YSeO3F in P21/m | rev-vdW-DF2 | theoretical bandgap 4.1 eV
Al2 Au8 Ge1 in C2/m, no. 12 | DFT (r2SCAN) | bare Drude plasma energy 5.36 eV | unscreened plasma energy (minimum over polarisation directions) 5.01 eV | LSPR quality factor −ε′/ε″ (λ = 633 nm) 0.98 | solar absorptance at zero transmittance 25 % | visible light transmittance of a 10 nm film 21 % | spectral extent of optical hyperbolicity 0.00 eV
beta-PbF2 | hybrid DFT (HSE06) | volume 18 Å^3/atom [observed: volume = 18.02 Å³/atom (diffraction)]
Ni9CdIn2 in P-3m1, on the lattice of Pt9CdIn2 | DFT (r2SCAN) (remark: without LO-TO splitting) | highest phonon wavenumber at q = 0 (without LO–TO splitting) 139 cm-1
K2 Se4 Tl1 U1 in P2/m, no. 10 | r2SCAN+rVV10 shifted to the HSE06 gap | theoretical absorption onset relative to the band gap 0.11 eV | photon energy at which the direct absorption coefficient reaches 10 μm⁻¹ 2.14 eV | optical absorption coefficient for vertical transitions at a wavelength of 589 nm 7.4 per μm | ideal solar cell efficiency η (thickness L = 0.5 μm, direct absorption) 29.6 %
Nd1 Pd3 S4 in Pm-3n, no. 223, (2 1 1) slab | DFT (r2SCAN) | surface energy γ 0.8 J m-2
film of ScPd3(110) on Sc2Se3(001) | r2SCAN+rVV10 (remark: this method failed a lab check: work of separation) | interface separation energy 2.01 J m-2
C2 Cs1 N2 Rb1 in Pc, no. 7, (2,2) superlattice | DD-PBE0 | absorption edge at α = 10 μm⁻¹ 9.733 eV | reflectance at 589 nm 3.991 % | RI at 589 nm 1.499 | 589 nm extinction coefficient 0.000 | RI at 193 nm 1.593 | 193 nm extinction coefficient 0.000
Ce1 Pu2 Te6 Tl3 in C2/m, no. 12 | r2SCAN+rVV10 | ΔHf -1.1 eV atom⁻¹
film of NaMgF3(001) on trigonal Si3N4(10-10) | r2SCAN+rVV10 | interface separation energy 2.45 J m-2 | closest atomic contact across the interface 1.67 Å | interfacial dipole energy -3.75 eV
orthorhombic LaTaO4, substitutional palladium impurity at the tantalum site, 25% Pd substitution | DFT (r2SCAN) | total magnetic moment per cell 1 μB
Cs2 I6 K1 Lu1 in Fm-3m, no. 225 | r2SCAN+rVV10 | E above hull 39 meV/atom | atomization energy per atom 3.25 eV atom⁻¹ | mass density 4.31 g/cm3 | E_form (SOC) -1.650 eV atom⁻¹
NiAl(110) contact to ZnV2O6(001) | r2SCAN+rVV10 with HSE06 band edges (remark: this method failed a lab check: a barrier's change between two metals on one substrate) | electron injection barrier 0.55 eV | hole injection barrier 3.03 eV
F7 Rb3 Ta1 in Cm, no. 8 | DFT (r2SCAN) | total magnetic moment per atom 0.1 Bohr magnetons per atom
F2 Sr2 Te1 in I4/mmm, no. 139, interstitial fluorine, Δμ at the growth limit of lowest defect ΔHf | r2SCAN with HSE06 band edges | charge-state +1 formation energy (EF at the VB maximum) 1.33 eV | charge-state 0 formation energy (EF at the VB maximum) 1.49 eV | charge-state -1 formation energy (EF at the VB maximum) 2.24 eV
CsCaSbCl6 in P312 | r2SCAN+D3(BJ)-ATM | lowest zone-center optical phonon frequency (negative if imaginary) 24.45 cm-1 | average ε∞ 2.758 | long-wavelength refractive index n∞ averaged over polarisation directions 1.661 | optical birefringence (extraordinary minus ordinary) -0.101